DFT results

Formula, Symmetry, Functional, Atomic volume at 300 K with phonon contributions (r2SCAN+U) [Å^3/atom], experiment
Mn5O8, "C2/m, No. 12", "r2SCAN+U, at 300 K with vibrations", 10.62, volume 10.42 Å³/atom (diffraction)